Computed values

compound; space group; case; theory; remark; result; lab value
RhPt3In2; Pmc21, #26; -; r²SCAN; -; "permittivity at 633 nm (ε1) -5.8; permittivity at 633 nm (ε2) 23"; -
Ti2Pd9Al; P4/mmm; -; r²SCAN; -; "field gradient Vzz (Ti) 0.12 ×10²¹ V/m²; field gradient's asymmetry (Ti) 0.00; quadrupole coupling size (Ti) 0.718 MHz; highest NQR line (Ti) 0.154 MHz; field gradient Vzz (Al) 0.05 ×10²¹ V/m²; field gradient's asymmetry (Al) 0.00"; -
Ta6W5Cr; Immm, #71; -; r²SCAN; -; resistivity times mean free path along worst axis 13.7 ×10⁻¹⁶ Ω m²; -
AgSnTeO6; C2/c, #15; -; r²SCAN; -; "mean Bader charge (Ag) 1.14 e; mean Bader charge (Sn) 2.58 e; mean Bader charge (Te) 3.39 e; mean Bader charge (O) -1.19 e"; -
Cd3In; Pm-3m, #221; +2.4% biaxial strain parallel to (001); rSCAN; doubtful; energy relative to the unstrained cell 5.946 meV/atom; -
VP2O6; C2/c, #15; -; r2SCAN+U; -; largest spin moment within a sphere 2.24 μB; -
α-Hf2O(PO4)2(20-1) surface; C2/m, #12; O-terminated, with O and P beneath; r²SCAN; -; calculated gap at face 5.01 eV; -
FeSbO2F2; C2/c; -; r2SCAN+U; -; calculated band gap 1.59 eV; -
ordered ZnSe0.5S0.5(10-10) surface; P3m1, #156; ZnSe-terminated, with ZnS beneath and, on the other side, ZnS-terminated, with ZnSe beneath; r²SCAN; -; "mean surface energy 0.41 J/m²; mean tensile surface stress averaged over directions 0.2 N/m"; -
MoH2Br6; P-1, #2; -; r2SCAN+U+rVV10 shifted to the HSE06 gap; -; "refractive index at long wavelengths 2.16; electronic permittivity 4.68; refractive index at 589 nm 2.09; birefringence at long wavelengths 0.345; birefringence at 589 nm 0.090; onset of direct absorption at 1 per μm 1.18 eV"; -
Ra3TiTa4O15; Pc; (100) surface; r²SCAN; -; surface energy 0.90 J/m²; -
MnTi3O8; P2/m; -; r2SCAN+U; -; energy of formation -2.92 eV per atom; -
Tl3AsS4; I-43m, #217; -; DD-r2SCANH with spin-orbit coupling; -; calculated band gap 1.91 eV; Tl3AsS4 (Pnma): band gap 1.8 eV
NaTlPuF6; P-31c, #163; -; r2SCAN+U; -; site moments (Pu) 3.51 μB; -
ordered NaIn0.5Ga0.5Br2; P2/m, #10; -; r2SCAN+rVV10 shifted to the HSE06 gap; -; "refractive index at 589 nm (along a) 2.12; refractive index at 589 nm (along b) 2.13; refractive index at 589 nm (perpendicular to the ab plane) 2.20"; -
Heusler Fe2TiAl; -; -; r²SCAN; -; volume 12.1 Å³ per atom; -
ZnIn2S4; I-42m, #121; -; HSE; -; "calculated least direct gap 2.53 eV; calculated band gap with spin-orbit coupling 2.51 eV"; ZnIn2S4 (hexagonal, P63mc): band gap 2.5 eV (powder, 300 K, UV-Vis diffuse reflectance), band gap 2.4 eV (powder, UV-vis diffuse reflectance)
Hf2Ni9Cu; P4/mmm; -; r2SCAN+SOC; -; "magnetic anisotropy constant 0.091 MJ/m³; magnetic anisotropy energy 0.081 meV per magnetic atom; spin magnetisation 0.15 T"; -
CsNa2BSeS2; Pmmn, #59; -; HSE; -; calculated band gap 3.22 eV; -
CsYTe4; P4/nbm; -; r2SCAN+rVV10; -; "electron mass (in the ab plane) 0.42 m_e; electron mass (along c) 4.6 m_e"; -
Sc5Sb4S; Immm, #71; -2.4% strain along [010], no Poisson relaxation; PET-MAD-S 1.6 (machine-learned potential); -; "energy relative to the unstrained cell 7.465 meV/atom; uniaxial stress, positive in tension -4.332 GPa"; -
Sr2ZnTe2F2; P-4m2, #115; holes; r2SCAN+SOC; -; "highest power factor over relaxation time (300 K) 28 ×10¹⁰ W/(m K² s); highest power factor over relaxation time (600 K) 49 ×10¹⁰ W/(m K² s); highest power factor over relaxation time (900 K) 64 ×10¹⁰ W/(m K² s)"; -
ScCu2InO4; P-3m1, #164; -; GGA-PBEsol; -; "lowest optical phonon at the zone centre (negative if imaginary) 43.42 cm⁻¹; mean lattice thermal conductivity at 300 K 17.09 W/(m K)"; -
TbMnGe; Pnma, #62; -; r²SCAN; 4f levels left out; calculated band gap 0.00 eV; -